Calculated properties

formula; space group; system; functional; remark; result; experimental value
YbCuGa3; No. 12; -; r²SCAN; -; atomic volume 17.8 A^3/atom; volume = 18.91 Å³/atom (296 K, diffraction)
Cu3Au-type PdCu3; -; biaxially strained by +1.6% in the (001) plane; GGA-PBEsol; -; bulk resistivity at room temperature 2.7 μΩ·cm; -
Bi3TeSe2F3; No. 8; -; r²SCAN+rVV10; -; net spin moment 0.00 Bohr magnetons per atom; -
ZrNbGa; No. 194; -; r²SCAN; -; heat of formation -0.45 eV atom⁻¹; -
δ′-niobium nitride; No. 194; under 8 GPa; revPBE; -; "near-Fermi-level density of states (DOS, window half-width ≈ 0.2 eV) 0.203 states/eV per atom; average Fermi velocity 4.544 10⁵ m/s"; -
Sr2Th3Pa2O13; No. 160; -; r²SCAN; -; atomic volume 14.8 A^3/atom; -
CaRe2O6; No. 26; -; r²SCAN; -; "mass density 7.82 g cm⁻³; E_hull (compound itself excluded from the hull) 29 meV/atom; cohesive energy 5.89 eV atom⁻¹; Fermi-level density of states 0.21 per eV per atom"; -
dibarium nitride; No. 166; -; GGA-PBEsol; -; "near-Fermi-level density of states (DOS, window half-width ≈ 0.2 eV) 0.667 states/eV per atom; average Fermi velocity 2.785 10⁵ m/s"; -
yttrium orthoaluminate; No. 185; -; r²SCAN; -; heat of formation -3.54 eV atom⁻¹; YAlO3 (perovskite, Pnma): formation enthalpy = -1813.4 kJ/mol (298 K)
B3 aluminum phosphide; -; -; r²SCAN; -; "direction-averaged optical dielectric constant 7.324; mean long-wavelength refractive index 2.706; n_e − n_o 0.000"; electronic permittivity = 7.54, refractive index = 2.97 (at the band-gap photon energy)
zinc blende aluminum arsenide; No. 216; uniaxially strained by +4.5% along [001], zero transverse strain; GGA-PBE; -; minimum optical phonon frequency ω_min at the Γ point (imaginary modes negative) 328.2 cm-1; -
Ac4In3; No. 220; -; GGA-PBE; -; heat of formation -0.32 eV atom⁻¹; -
Sc2GaC2; No. 139; -; GGA-PBEsol; -; atomic volume 13.4 A^3/atom; -
Cs2MgHgF6; No. 225; -; r²SCAN; -; "mass density 6.04 g cm⁻³; E_hull (compound itself excluded from the hull) 1 meV/atom; cohesive energy 3.74 eV atom⁻¹"; -
MgPt2ZnH; No. 123; -; GGA-PBE; -; heat of formation -0.52 eV atom⁻¹; -
CoCrTe; No. 216; -; r²SCAN; -; "mass density 7.62 g cm⁻³; E_hull (compound itself excluded from the hull) 307 meV/atom; cohesive energy 3.46 eV atom⁻¹; Fermi-level density of states 0.83 per eV per atom"; -
chromium oxyhydroxide; No. 62; -; r²SCAN+U; -; "G-modulus 94 GPa; elastic modulus (E) 234 GPa"; -
CsCl3; No. 62; -; r²SCAN+rVV10; -; heat of formation -1.33 eV atom⁻¹; -
NiTeF6; No. 148; -; r²SCAN+U; -; "mass density 4.46 g cm⁻³; E_hull (compound itself excluded from the hull) 108 meV/atom"; -
Heusler ScPd2In; -; -; SCAN; doubtful: it includes the strain energy of another functional's geometry; heat of formation -0.94 eV atom⁻¹; -
Cs2SbBr4; No. 139; -; r²SCAN+rVV10, from the optical spectrum; -; conduction-electron plasma energy 3.41 eV; -
lithium gallium selenide; No. 122; -; HSE; -; theoretical minimum direct energy gap 3.224 eV; band gap = 3.4 eV (powder, optical band gap)
calcite-type scandium borate; No. 167; under 3 GPa; PET-MAD-S 1.6 (machine-learned potential); -; atomic volume 9.8 A^3/atom; ScBO3 (R-3c) at ambient pressure: volume = 9.93 Å³/atom (diffraction)
Li2Mg(CO3)2; No. 148; -; r²SCAN+rVV10; -; net spin moment 0.00 Bohr magnetons per atom; -